DFT results

[LDA+U] ilmenite NiTiO3 in R-3: magnetic moment = 0.40 μB/atom [experimental value: saturation moment per atom = 0.446 μB (in a saturating field, 1.5 K, pulsed-field magnetisation)]